Simulation summary

Within r2SCAN, V4MnRu4Sn in R-3m, #166 is found to have a magnetic moment of 0.04 μB/atom.
RbBaAs in P6_3/mmc, #194 was studied in a calculation of effective masses (r²SCAN on HSE06+D3's structure, without spin-orbit coupling), where its hole mass in the lightest direction equals 0.13 mₑ, its hole mass in the heaviest direction equals 0.47 mₑ, its holes' distance to the next band at their edge equals 1.15 eV, its electrons' least distance to the next band, among the states near their edge equals 0.34 eV and its holes' least distance to the next band, among the states near their edge equals 1.01 eV.
KHgVO4 in Cmcm, #63 was studied in r2SCAN, where its magnetic moment equals 0.00 μB/atom.
Within r²SCAN+rVV10, Tl2Pb2Se3 in R-3m is found to have a magnetic moment of 0.00 μB/atom.
Within PBE with spin-orbit coupling, by independent particles and with the shift to HSE06's gap, where absorption reaches 1 per μm, tin(II) chloride fluoride in Pnma, #62 (gap: HSE06, wavelength: 532, thickness: 500) is found to have a photon energy at which absorption reaches 1 per μm with spin-orbit coupling of 4.51 eV.
anatase TiO2 in I41/amd (at 4.5 GPa) was studied in PET-OMAD-S (machine-learned potential), where its lowest optical phonon at the zone centre (negative if imaginary) equals 138.9 cm⁻¹, its mean lattice thermal conductivity at 300 K equals 9.770 W/(m K), its lattice thermal conductivity across the c axis at 300 K equals 11.66 W/(m K), its lattice thermal conductivity along the c axis at 300 K equals 5.992 W/(m K) and its mean lattice thermal conductivity at 300 K with a single isotope of each element equals 9.803 W/(m K). In experiments on TiO2 (I41/amd), the thermal conductivity is 13.9 W/(m K) (film, 345 nm, in the basal plane, 295 K, beam-offset time-domain thermoreflectance) and the thermal conductivity is 4.3 W/(m K) (film, 345 nm, along c, 295 K, time-domain thermoreflectance). In experiments on TiO2 (anatase, I41/amd), the thermal conductivity is 5.7 W/(m K) (300 nm polycrystalline sputtered film, through-thickness, electrical conductivity below 3 S/m, pulsed light heating thermoreflectance).
KNiCrF6 in P-31c, #163 (element: Ni) was studied in harmonic phonons (r²SCAN+U+rVV10, with PBEsol+U's Born charges), where its lowest optical phonon at Γ (negative if imaginary) by r2SCAN+U equals 50 cm⁻¹, its highest phonon at Γ without the LO shift by r2SCAN+U equals 591 cm⁻¹, its lowest phonon among the waves that double the cell (negative if imaginary) by r2SCAN+U equals 34 cm⁻¹, its most imaginary phonon (negative, or 0 if there is none) by r2SCAN+U equals 0 cm⁻¹, its top of the phonon spectrum by r2SCAN+U equals 592 cm⁻¹ and its mean phonon frequency by r2SCAN+U equals 289 cm⁻¹.
Pb5Bi2S8 in P-3m1, #164 was studied in r²SCAN+rVV10, where its electron effective mass equals 0.33 m_e.
ordered Ga0.5Al0.5N in P4/mmm, #123 (uniaxial [001] strain of -3%) was studied in PBEsol, where its lowest optical phonon at the zone centre (negative if imaginary) equals 209.8 cm⁻¹, its mean lattice thermal conductivity at 300 K equals 24.47 W/(m K), its lattice thermal conductivity across the c axis at 300 K equals 24.61 W/(m K), its lattice thermal conductivity along the c axis at 300 K equals 24.20 W/(m K) and its mean lattice thermal conductivity at 300 K with a single isotope of each element equals 24.64 W/(m K).
Within r2SCAN, SrRhGe3 in I4mm, #107 is found to have a share of sunlight that a flat surface absorbs of 38 %, a plasmonic quality −ε1/ε2 at 532 nm of 0.00, a reflectance at 532 nm of 43 %, a transmittance of daylight through a film 10 nm thick of 39 % and a contrast of the reflectance between polarisations at 532 nm of 3 points.
Within r2SCAN, PdCu4Zn2 in C2/m, #12 is found to have a magnetic moment of 0.00 μB/atom.
PbGe5Te6 in Cm, #8 was studied in r²SCAN+rVV10, at 0 K, by one route, where its spontaneous polarisation equals 65.2 μC/cm².